r2SCAN meta-GGA run on Nb2LaRb2O7 (space group Cmcm) finished: per-atom electron population of the occupied Nb(4d) states = 2.7, centre of gravity of the occupied Nb 4d states with respect to the Fermi energy = -6.42 eV, per-atom electron population of the occupied O(2p) states = 4.9, centre of gravity of the occupied O 2p states with respect to the Fermi energy = -5.74 eV
r²SCAN with spin–orbit coupling run on Mn2CrGeN (space group P-4m2) finished: orbital magnetic moment of chromium with spins along the a axis = -0.017 μ_B
r2SCAN meta-GGA run on AlInCaSr (space group F-43m) finished: ε′(633 nm) = -8.3, imaginary part of the dielectric function at 633 nm = 13
DFT-LDA run on SnMn2S4 (space group Cmmm) finished: density of states within about 0.2 eV of the Fermi energy = 0.153 states/eV per atom, largest local magnetic moment (spin contribution) = 4.334 μ_B
r²SCAN+rVV10 with HSE06 band edges run on Rb2Te3 (space group Pnma), tellurium vacancy, site 4c at 0.24 0.25 0.78 (remark: further charges may be stable) finished: photoluminescence linewidth at room temperature for recombination of a valence-band hole with the defect in charge state -2 = 0.29 eV
DFT-LDA run on Pb2GeO4 (space group P1) finished: enthalpy of formation = -1.38 eV/atom
r2SCAN meta-GGA run on YbSb2S4 (space group Pnma) finished: bulk modulus = 29 GPa
r2SCAN meta-GGA run on SnAg14Mg (space group P4/mmm) finished: volume per atom = 17.7 Å^3/atom
SCAN+rVV10 run on Ca2AsH (space group P-3m1) finished: conduction-band effective mass = 0.69 m_0
r2SCAN meta-GGA run on Na4Ca2SiP4 (space group Cc) finished: electron effective mass m* parallel to the reciprocal axis a* = 0.30 m_0, electron effective mass me* along the b direction = 0.33 m_0, electron effective mass along c = 0.70 m_0
r²SCAN with HSE06 band edges run on rock-salt CaS, nitrogen-on-sulfur substitution, in the growth that favours it most (remark: further charges may be stable) finished: formation energy at the VBM for charge state +2 = 0.45 eV, formation energy at the VBM for charge state +1 = 1.13 eV, formation energy at the VBM for charge state 0 = 1.64 eV, formation energy at the VBM for charge state -1 = 3.04 eV
r2SCAN meta-GGA run on Hf3SiO8 (space group I-42m), neutral oxygen vacancy, site 8i at 0.2 0.2 0.42, O-rich finished: formation energy before relaxation = 6.64 eV, total moment difference (final − initial) = 0.0 μ_B
r2SCAN meta-GGA run on ZnRu2Y5 (space group I4/mcm) finished: volume per atom = 24.4 Å^3/atom
r²SCAN+rVV10 run on CuBr-IV (space group P4/nmm) finished: per-atom electron population of the occupied Cu(3d) states = 9.9, band center ε_3d − E_VBM of occupied Cu states = -1.42 eV, per-atom electron population of the occupied Br(4p) states = 5.5, band center ε_4p − E_VBM of occupied Br states = -4.17 eV
DFT (PBEsol) run on Ti2NiAg (space group P4mm) finished: bulk modulus = 144 GPa
r²SCAN+rVV10 run on C6H12CaO14P2 (space group P-1) finished: bandgap pressure coefficient αP = -95.6 meV/GPa, theoretical V(dE_g/dV) = 1.71 eV, theoretical derivative of the smallest direct gap with respect to ln V = 1.33 eV, bulk modulus −V(∂P/∂V) = 17.9 GPa
r²SCANh, of the electrons alone, at long wavelengths run on Al2Ca3O6 (space group I4/mmm) finished: birefringence = 0.026, refr. index = 1.804 [experiment: Al2Ca3O6 (cubic, Pa-3): refractive index 1.71 (clinker mineral)]
optB88-vdW run on Au3Pt (space group C2/m) finished: lowest q = 0 optical phonon frequency ν_opt (minus sign if imaginary) = 63.40 cm-1
r2SCAN meta-GGA run on Pd2V3 (space group I4/mmm), on the lattice of V3Au2 finished: lowest q = 0 optical phonon frequency ν_opt (minus sign if imaginary) = 80.01 cm-1
r2SCAN meta-GGA run on CuAu-I ordered GaInAs2, vacancy–sulfur complex (V_In–S_As), an ordered alloy finished: (-/0) defect level above the top of the valence band = -0.01 eV, (2-/-) defect level above the top of the valence band = 0.34 eV
r²SCAN+U+rVV10 run on Ti2CsCl7 (space group P2/c) finished: volume per atom = 25.9 Å^3/atom [experiment: volume 26.16 Å³/atom (diffraction)]
r²SCAN+rVV10 run on SnSr3N (space group P-1) finished: per-atom electron population of the occupied Sn(5s) states = 1.6, band center ε_5s − E_VBM of occupied Sn states = -6.75 eV, per-atom electron population of the occupied Sn(5p) states = 4.0, band center ε_5p − E_VBM of occupied Sn states = -1.34 eV, per-atom electron population of the occupied N(2p) states = 4.8, band center ε_2p − E_VBM of occupied N states = -1.72 eV
r²SCAN+DMFT at 600 K with U = 7 eV and a fixed double counting run on ZnNi4Fe3 (space group P4/mmm), u: 7.0, double counting: fixed, bands: r2scan, kelvin: 600 finished: percentage of magnetic-ion-derived states at the poorer edge of the DMFT gap Eg, reported as 0 if Eg is zero or set by a wide band = 0.00 %
r2SCAN meta-GGA run on VNi2Pt (space group I4/mmm) finished: per-atom electron population of the occupied V(3d) states = 3.9, centre of gravity of the occupied V 3d states with respect to the Fermi energy = -2.48 eV, per-atom electron population of the occupied Ni(3d) states = 8.8, centre of gravity of the occupied Ni 3d states with respect to the Fermi energy = -1.90 eV, per-atom electron population of the occupied Pt(5d) states = 8.9, centre of gravity of the occupied Pt 5d states with respect to the Fermi energy = -4.36 eV